Simulation summary

At the r2SCAN+rVV10 level, KAgI2 in Cmc21 shows an atomic volume of 36.9 Å³ per atom.
According to r2SCAN+rVV10, RbCuSb2Te4 in P2/m has an atomic volume of 32.8 Å³ per atom.
At the r2SCAN+rVV10 level, CuCd2GaTe4 in I-42m shows an atomic volume of 30.6 Å³ per atom.
At the r2SCAN level, Rb2UZrO6 in P4/mmm shows an atomic volume of 15.3 Å³ per atom.
According to PBEsol, cubic BaF2 in Fm-3m has an atomic volume of 19.2 Å³ per atom. When it is measured, the volume is 19.86 Å³/atom (diffraction).
According to r2SCAN, LaPd3 in I4/mmm has an atomic volume of 18.9 Å³ per atom. In experiments on LaPd3 (Pm-3m), the volume is 18.89 Å³/atom (diffraction).
At the PBEsol level, cubic trilithium antimonide shows an atomic volume of 17.1 Å³ per atom. In experiments on it, the volume is 17.75 Å³/atom (diffraction).
According to r2SCAN, RaNH in I4mm has an atomic volume of 19.2 Å³ per atom.
At the MACE-MPA-0 (machine-learned potential) level, β-lead(IV) oxide shows an atomic volume of 14.9 Å³ per atom. When it is measured, the volume is 13.88 Å³/atom (diffraction).
According to MEAM (force field), B2 PdCu (biaxially strained by -2.4% in the (001) plane) has an atomic volume of 12.7 Å³ per atom. Experimentally, unstrained PdCu (Pm-3m) has a volume of 13.34 Å³/atom (diffraction).
At the PBEsol level, pyrite-type osmium diselenide shows an atomic volume of 17.5 Å³ per atom. Experimentally, it has a volume of 17.52 Å³/atom (diffraction).
At the PET-MAD-S 1.6 (machine-learned potential) level, rhombohedral barium titanium oxide in R3m (uniaxial [0001] strain of +3%) shows an atomic volume of 13.4 Å³ per atom. In experiments on unstrained BaTiO3 (R3m), the volume is 12.85 Å³/atom (diffraction).
According to r2SCAN, KNa(BH4)2 in R-3m has an atomic volume of 10.2 Å³ per atom.
According to r2SCAN+rVV10, Na2BeSnS4 in I-42m has an atomic volume of 19.6 Å³ per atom.
At the r2SCAN level, Na2YbHgAs2 in Pmc21 shows an atomic volume of 23.2 Å³ per atom.
At the PET-MAD-S 1.6 (machine-learned potential) level, famatinite Cu3SbS4 in I-42m shows an atomic volume of 19.4 Å³ per atom. In the lab, it shows a volume of 19.55 Å³/atom (diffraction).